Simulation summary

Calculations on CsCl-type ScRh with DFT (r2SCAN) yield a density of 7.42 g/cm³, an energy above competing phases of -132 meV/atom, a cohesive energy of 5.81 eV/atom and a states at Fermi level of 0.27 per eV per atom.
Calculations on rhombohedral InGaO3 (space group R-3) with DFT (r2SCAN) yield a mean electron mass of 0.22 electron masses.
With DFT-PBE, we obtain for CaBeB (space group P-6m2) a calculated band gap of 0.00 eV.
With DFT (r2SCAN), we obtain for cubic LuCu5 a density of 9.94 g/cm³, an energy above competing phases of -1 meV/atom, a cohesive energy of 4.15 eV/atom and a states at Fermi level of 0.54 per eV per atom.
With DFT (r2SCAN), we obtain for monoclinic Li5Nd9Ti16O48 (space group Pm) an energy of formation of -3.39 eV per atom.
Calculations on tetragonal MnGe2F6 (space group P42/m) with r²SCAN+U yield a volume of 21.4 Å³ per atom.
With DFT (r2SCAN), we obtain for orthorhombic La3Ag4Sn4 (space group Immm) a volume of 25.4 Å³ per atom.
With DFT (r2SCAN), we obtain for tetragonal YSc4N5 (space group I4/mmm) a shear modulus of 155 GPa and a Young's modulus of 368 GPa.
With DFT-PBE, we obtain for hexagonal diamond Sn (space group P63/mmc) a volume of 36.6 Å³ per atom. Measurements on Sn (I41/amd) find a volume of 27.05 Å³/atom (diffraction).
With hybrid DFT (HSE06), we obtain for tetragonal Cs3NiH4F (space group P4/mmm) a calculated band gap of 2.17 eV.
With GFN1-xTB (tight binding), we obtain for zinc-blende GaAs (space group F-43m) (-1.5% uniaxial strain along [001]) a volume of 24.0 Å³ per atom. Measurements on unstrained GaAs (F-43m) find a volume of 22.59 Å³/atom (diffraction).
Calculations on Ga2AlP2As (space group Cm) with PET-OMat-S+D3(BJ) (machine-learned potential) yield a lowest optical phonon at the zone centre (negative if imaginary) of 83.91 cm⁻¹, a mean lattice thermal conductivity at 300 K of 29.79 W/(m K) and a mean lattice thermal conductivity at 300 K with a single isotope of each element of 30.42 W/(m K).
Calculations on U4Os7Ge6 (space group Im-3m) with DFT (r2SCAN) yield a largest atomic moment of 1.82 μB, a magnetisation of 0.29 T, a size of the spin polarisation at Fermi level of 63 % and a lead of parallel spins over the best other order of 33 meV per magnetic atom.
With hybrid DFT (HSE06), we obtain for rhombohedral RbVCl3F3 (space group R3m) a calculated least direct gap of 2.49 eV.
With GLLB-SC, we obtain for rhombohedral SrSnS3 (space group R3m) a hole mass (harmonic mean over directions) of 1.401 m_e.
Calculations on tetragonal TbOsPO (space group P4/nmm) with DFT (r2SCAN) yield a volume of 15.8 Å³ per atom.
With r²SCAN+U, we obtain for Mn3Cr2Si3O12 garnet a density of 4.43 g/cm³ and an energy above competing phases of 13 meV/atom.
Calculations on 2H-WS2 (space group P63/mmc) with r²SCAN+D4 yield an exfoliation energy of 20.5 meV/Å².
Calculations on orthorhombic NbCI (space group Pmmn) with r²SCAN+D3 yield a density of 5.59 g/cm³ and a states at Fermi level of 0.01 per eV per atom.
Calculations on antiperovskite Sc3AlN with DFT-PBEsol yield a density of 3.50 g/cm³ and a states at Fermi level of 0.46 per eV per atom.
With r²SCAN+rVV10, we obtain for the (0001) facet of trigonal Pt2In3 (space group P-3m1) a surface energy of 1.26 J/m².
With r²SCAN+rVV10, we obtain for tetragonal NaZnSb (sodium zinc antimonide) (space group P4/nmm) a density of 4.89 g/cm³, an energy above competing phases of 11 meV/atom, a cohesive energy of 2.26 eV/atom and a states at Fermi level of 0.08 per eV per atom.
With DFT-PBEsol, we obtain for zinc-blende aluminium phosphide (space group F-43m) a mean lattice thermal conductivity at 300 K of 86.27 W/(m K) and a mean lattice thermal conductivity at 300 K with a single isotope of each element of 86.27 W/(m K). In the lab, it shows a thermal conductivity of 0.9 W/(cm K), or 90 W/(m K) (zincblende).
Calculations on rock-salt hafnium monocarbide (space group Fm-3m) with DFT-PBEsol yield a lattice constant a of 4.609 Å, a density of 12.92 g/cm³ and a mean distance to the nearest neighbour of 2.305 Å. In the lab, it shows a = 4.638 Å and a density of 12.7 g/cm³ (face-centred cubic, theoretical density).